First-principles data

* VFeCoNi intermetallic in Pmmm, #47: PBEsol+DMFT Sommerfeld coefficient γ 23.428 mJ/(mol K²)
* CaLaCu2O5 in P4/mmm: r2SCAN E above hull 57 meV/atom, atomization energy per atom 5.21 eV per atom, electronic density of states at the Fermi level N(E_F) 0.07 per eV per atom, unrenormalized Sommerfeld coefficient γ_0 1.44 mJ/(mol K²), mass density 6.20 g/cc
* Mg4Ni5Sn6 in R3m: r2SCAN E above hull 5 meV/atom, atomization energy per atom 3.55 eV per atom, electronic density of states at the Fermi level N(E_F) 0.46 per eV per atom, unrenormalized Sommerfeld coefficient γ_0 16.1 mJ/(mol K²), mass density 6.49 g/cc, ΔE_f with SOC -0.241 eV per atom
* CuAl2-type Cr₂B: r2SCAN E above hull 66 meV/atom, atomization energy per atom 4.61 eV per atom, electronic density of states at the Fermi level N(E_F) 0.71 per eV per atom, unrenormalized Sommerfeld coefficient γ_0 5.01 mJ/(mol K²), mass density 6.88 g/cc [measured: density 6.53 g/cm³ (CuAl2 type, theoretical (X-ray) density); Cr2B (Fddd): Sommerfeld coefficient 11.1 mJ/(mol K²) (from 2 to 10 K, from the heat capacity, on a polycrystal)]
* Y₂Ge (yttrium germanide) in R3̄, #148: PET-OMat, harmonic, on a structure that the potential relaxed and DFT didn't first phononic band gap edge ratio from a machine-learned interatomic potential (upper/lower, 1 when there is no gap) 1, MLIP zero-point energy E_ZPE 23.6 meV/atom, MLIP vibrational entropy S_vib at 298 K 117.3 J/(mol K)
* BaSr₅Mg₄ intermetallic in P4/mmm, #123: r2SCAN E above hull 40 meV/atom, atomization energy per atom 1.82 eV per atom, electronic density of states at the Fermi level N(E_F) 0.82 per eV per atom, unrenormalized Sommerfeld coefficient γ_0 19.3 mJ/(mol K²), mass density 2.66 g/cc
* NiCo₃ intermetallic in Pmmm, #47: PBEsol+DMFT Sommerfeld coefficient γ 62.12 mJ/(mol K²)
* GaHfSbO₆ in Pna2₁, #33: PET-MAD, harmonic, at constant volume, on a structure that the potential relaxed and DFT didn't harmonic vibrational heat capacity at T = 298 K using a machine-learning force field (MLFF) 163.8 J/(mol K)